Calculated properties

Experimentally, Au (Fm-3m) has a bulk modulus of 166 GPa (298 K). Au (gold) was studied in r²SCAN, where its incompressibility equals 154 GPa.

Fe2SnGe [P4/mmm] was studied in r²SCAN, where its incompressibility equals 181 GPa.

Sr4PbTeSe4 [I4/m] was studied in MACE-MPA-0 (machine-learned potential), where its incompressibility equals 42 GPa.

YFeTeO6 [P-31c] was studied in r2SCAN+U, where its incompressibility equals 156 GPa.

Within r²SCAN, HfTiSi2As2 [P4mm] is found to have an incompressibility of 132 GPa.

Bi2MgO5 [Cmcm] was studied in r²SCAN, where its incompressibility equals 106 GPa.

Y2ZnSi3 [Imm2] was studied in r²SCAN, where its incompressibility equals 95 GPa.

Within r²SCAN, Fe8Co5B2 [I41/amd] is found to have an incompressibility of 203 GPa.

Sc3Pd2Al4 [P-6] was studied in PET-OMAD-S (machine-learned potential), where its incompressibility equals 94 GPa.

Sc3CrC4 [Immm] was studied in r²SCAN, where its incompressibility equals 174 GPa.

Ti5VN6 [C2/m] was studied in r²SCAN, where its incompressibility equals 286 GPa.

Within PET-OMat-S (machine-learned potential), SrPbCl4 [R-3m] (superlattice with a 1 + 1 repeat) is found to have an incompressibility of 35 GPa.

Within r2SCAN+rVV10, Ca2GeSe4 [Ama2] is found to have an incompressibility of 37 GPa.

As measured, ZnCr2S4 (Fd-3m) has a bulk modulus of 96 GPa (300 K, synchrotron powder XRD in a diamond anvil cell with helium). Within r²SCAN, spinel zinc thiochromite [Fd-3m] is found to have an incompressibility of 96 GPa.

Within r²SCAN, NiPdSi2 [P21/m] is found to have an incompressibility of 173 GPa.

MnRh2Ir [P4/mmm] was studied in r²SCAN, where its incompressibility equals 246 GPa.